Hg7P6Br4 (space group P21/c) by DFT-r2SCAN -> shear modulus of elasticity 17.0 GPa, E 44.0 GPa, ν 0.29, density 7.20 g cm⁻³, modulus of hydrostatic compression 34.8 GPa, universal anisotropy index (5G_V/G_R + K_V/K_R − 6) 0.32
ZrNiBC (space group P4/nmm) by DFT-r2SCAN -> magnitude of the Ni quadrupole coupling constant 11.2 MHz, highest pure quadrupole resonance frequency of nickel 5.60 MHz, V_zz at the B nucleus -1.42 ×10²¹ V/m², asymmetry parameter of the electric field gradient at B 0.00, magnitude of the B quadrupole coupling constant 1.40 MHz, highest pure quadrupole resonance frequency of boron 0.698 MHz
AgCdAlTe3 (space group Cm), neutral Ag vacancy by r2SCAN+rVV10 -> change in total supercell magnetisation on introducing a vacancy 0.00 Bohr magnetons
Sc2CuGa2 (space group C2/m) by DFT-r2SCAN -> plasma energy 2.90 eV, √⟨v_F²⟩ 3.42 ×10⁵ m/s, figure of merit ρ_0λ 21.5 ×10⁻¹⁶ Ω m², smallest principal plasma frequency 2.26 eV, maximum Drude plasma frequency 3.50 eV, ρλ along the most favorable axis 15.3 ×10⁻¹⁶ Ω m²
Sr2Ir3AgGe4 (space group P-4m2), 193Ir Mössbauer parameters by DFT-r2SCAN -> average isomer shift relative to Ir metal 0.46 mm/s
Sc2CF2 (space group P-3m1) by vdW-DF-cx -> volume 12.7 A^3/atom
Mg6RhPd2 (space group P-3m1) by DFT-r2SCAN -> unscreened Drude ħω_p 5.57 eV, smallest eigenvalue of the unscreened plasma frequency tensor 5.22 eV, lowest plasmon excitation energy 12.76 eV, −Re(ε)/Im(ε) at a wavelength of 633 nm 0.66, solar absorptivity of the opaque material 29 %, T_lum (film thickness 10 nm) 32 %
cubic Cr3B7O13Br boracite by r2SCAN+U -> NN B–O separation 1.43 Å, NN Cr–O separation 2.07 Å, NN Cr–Br separation 3.04 Å
InGa2AlAs4 (space group Pmn21), point defect H_i by the study of a defect (r2SCAN+rVV10, against HSE06's band edges) -> E_form (mid-gap Fermi level, growth conditions favoring the defect) 1.95 eV
Ni3(PO4)2 (space group P-1) by DFT-HSE06 -> maximum magnitude of the atomic-sphere moment μ(Ni) 1.73 Bohr magnetons
Sr2SiTe2Se2 (space group P21/m), at 300 K by r2SCAN+rVV10 -> median free path of the heat carriers 4.1 nm, median speed of heat-carrying phonons 1.5 km/s, median relaxation time τ of the heat carriers 2.8 ps
Zr5RuRh2 (space group Pbam) by DFT-r2SCAN -> unscreened Drude ħω_p 3.20 eV, smallest eigenvalue of the unscreened plasma frequency tensor 2.38 eV, lowest plasmon excitation energy 12.81 eV, −Re(ε)/Im(ε) at a wavelength of 633 nm 0.20, solar absorptivity of the opaque material 38 %, T_lum (film thickness 10 nm) 21 %
SrMg2ZnIn (space group I4mm) by DFT-r2SCAN -> NN Zn–In separation 2.69 Å, NN Mg–Zn separation 2.81 Å, NN Sr–Zn separation 3.50 Å
HfTiMoCu (space group P4mm) by DFT-r2SCAN (remark: metallic, and in good metals electrons carry most of the heat) -> κ_el at 300 K from the Wiedemann–Franz relation 24 W m⁻¹ K⁻¹, B/G 3.13, speed of longitudinal sound waves 4.62 km/s, transverse sound velocity 2.18 km/s, average elastic wave velocity v_m 2.46 km/s, Θ_D 288 K, theoretical minimum κ_L 0.78 W m⁻¹ K⁻¹
melt-quenched amorphous Zr15.2Al10.9Hf10.1O57.4N6.4 by r2SCAN+rVV10 (remark: a learned potential made the glass) -> electronic dielectric constant 4.49, total static dielectric constant 20.8
MnCu6Zn (space group C2/m) by DFT-r2SCAN -> mean Bader atomic volume of manganese 11.1 Å³, mean Bader atomic volume of copper 12.3 Å³, mean Bader atomic volume of zinc 11.7 Å³
LiMnScF6 (space group P-31c) by DFT-HSE06 -> maximum magnitude of the atomic-sphere moment μ(Mn) 4.32 Bohr magnetons
VW4O12 (space group Fmmm) by r2SCAN+U -> slope of ln(magnetic moment) vs. ln(volume) 0.64, modulus of hydrostatic compression 170 GPa
Cs3La(AsO4)2 (space group P-3m1) by DFT-r2SCAN -> average QTAIM charge of Cs 0.88 e, average QTAIM charge of La 2.27 e, average QTAIM charge of As 2.78 e, average QTAIM charge of O -1.31 e
MgCu2HfSe4 (space group I-4) by DFT-HSE06 -> calculated minimum direct band gap 2.882 eV
Mg2HgS3 (space group Fdd2), point defect Hg_Mg, 16b site (0.0, 0.17, 0.5), under growth conditions most favorable to the defect by r2SCAN with HSE06 band edges (remark: further charges may be stable) -> E_form at the VBM (q = +2) -0.23 eV, E_form at the VBM (q = 0) 0.09 eV
rhombohedral MgAl2Se4(0001)/4H-CdBr2(0001) [4H polytype] heterojunction by r2SCAN+rVV10 with HSE06 band edges -> band offset VBM(film) − VBM(substrate) 2.40 eV, band offset CBM(film) − CBM(substrate) 0.47 eV
GdMgPt (space group P-62m) by DFT-r2SCAN -> shear modulus of elasticity 29 GPa, E 77 GPa
rock salt SnTe (space group Fm-3m) by HSE06+SOC -> carrier concentration n = p in the undoped material at 300 K 4e+17 per cm³, carrier concentration n = p in the undoped material at 600 K 3.5e+18 per cm³, carrier concentration n = p in the undoped material at 900 K 1.3e+19 per cm³
Ba3Si2B6O16 (space group P-1), point defect Si_B, 2i position, fractional coordinates 0.32, 0.76, 0.3 by DFT-HSE06 (remark: further charges may be stable) -> (-/+) defect level above the top of the valence band 5.32 eV, (-/+) defect level below the bottom of the conduction band 2.05 eV, (3-/-) defect level above the top of the valence band 6.82 eV, (3-/-) defect level below the bottom of the conduction band 0.55 eV
GaAlSTeSe (space group P1) by DFT-PBEsol -> directional harmonic mean hole mass ⟨1/m_h*⟩⁻¹ 0.431 mₑ, Hill shear modulus 18.95 GPa, polycrystalline Young's modulus (Hill) 46.60 GPa, highest Gamma-point phonon wavenumber of the calculated cell 458.5 1/cm, alloy formation enthalpy from the Cc parent compounds GaAlSSe2 and GaAlSTe2 7.954 meV atom⁻¹, Poisson's ratio (Hill) 0.229
Ca2RhN2 (space group C2/m) by DFT-HSE06 -> maximum magnitude of the atomic-sphere moment μ(Rh) 0.64 Bohr magnetons, maximum magnitude of the atomic-sphere moment μ(N) 0.24 Bohr magnetons
ZrTiN (space group C2/m) by DFT-r2SCAN -> DOS(E_F) 0.69 per eV per atom
CaZn3Al4 (space group P4/mmm) by DFT-PBEsol -> D(E) averaged from about 0.2 eV below to about 0.2 eV above E_F 0.308 states/eV per atom, Hill shear modulus 39.78 GPa, polycrystalline Young's modulus (Hill) 100.4 GPa, c11 117.1 GPa, c12 35.38 GPa, c13 54.04 GPa
InAl3Te4 (space group P63mc), n-type conduction by HSE06+SOC -> S (900 K, doping 1e+18 cm⁻³) -682 μV K⁻¹, S (900 K, doping 1e+19 cm⁻³) -487 μV K⁻¹, S (900 K, doping 1e+20 cm⁻³) -293 μV K⁻¹, S (900 K, doping 1e+21 cm⁻³) -121 μV K⁻¹
Dy3Ga5O12 (space group Ia-3d) by DFT (LDA) -> static k value 12.6 [measured: static permittivity = 12.36 (two-terminal capacitance at 1 MHz)]
TiSi2–AlGaN2(0001) interface by r2SCAN with HSE06 band edges (remark: this method failed its lab check) -> Schottky barrier to the conduction band 1.54 eV, Schottky barrier to the valence band 2.65 eV